First-principles data

formula & symmetry & theory & volume [Å³/atom] & measured \\
\hline
pyrite-type RhSe2 & Pa-3 & GGA-PBEsol & 17.9 & volume 17.84 Å³/atom (diffraction) \\
CsPbClF2 & #38 & GGA-PBEsol & 26.2 & - \\
Ca2Mg2GeSi & #99 & r²SCAN & 23.4 & - \\
Cr3Se3Br2Cl & P31m & r2SCAN+rVV10 & 22.6 & - \\